According to r2SCAN+U, high-pressure vanadyl pyrophosphate has a magnetic moment per atom of 0.0 μB per atom.

At the r2SCAN meta-GGA level, TiRhCu₂ (space group #139) shows a magnetic moment per atom of 0.0 μB per atom.

At the r2SCAN+rVV10 level, CaAgSF (space group #166) shows a magnetic moment per atom of 0.0 μB per atom.

According to r2SCAN meta-GGA, RbNi₁₂CuZn₉Sb₂ (space group #129) has a magnetic moment per atom of 0.0 μB per atom.

At the MS2 level, B20 iron germanide (remark: in its own antiferromagnetic order) shows a magnetic moment per atom of 0.0 μB per atom. In experiments on it, the saturation moment per atom is 0.5 μB (cubic B20).

According to r2SCAN+rVV10, FePdB2 (space group Imma) (on the lattice of FeNiB2) has a magnetic moment per atom of 0.2 μB per atom.

At the r2SCAN meta-GGA level, Ca₂CoNi₃As₄ (space group #115) shows a magnetic moment per atom of 0.2 μB per atom.

At the r2SCAN+rVV10 level, BaSrCaFeS₆ (space group #216) shows a magnetic moment per atom of 0.4 μB per atom.

According to r2SCAN+U, Cu₂VO₃ (space group #12) has a magnetic moment per atom of 0.2 μB per atom.

According to r2SCAN meta-GGA, La₄YAg (space group #123) has a magnetic moment per atom of 0.1 μB per atom.

According to HSE06 hybrid DFT, Sc11GaAl12N24 (space group Pm) has a magnetic moment per atom of 0.0 μB per atom.

At the r2SCAN meta-GGA level, La₆PdAu₂N (space group #14) shows a magnetic moment per atom of 0.0 μB per atom.

According to PBEsol+U+SOC, SmFeGe (space group P4/nmm) has a magnetic moment per atom of 1.8 μB per atom.

At the r2SCAN meta-GGA level, CoPtZnGa (space group #216) shows a magnetic moment per atom of 0.0 μB per atom.

According to r2SCAN+rVV10, Sr₁₂P₅N₂ (space group #12) has a magnetic moment per atom of 0.1 μB per atom.

According to r2SCAN meta-GGA, Fe₂Rh₆Ir (space group #12) has a magnetic moment per atom of 0.0 μB per atom.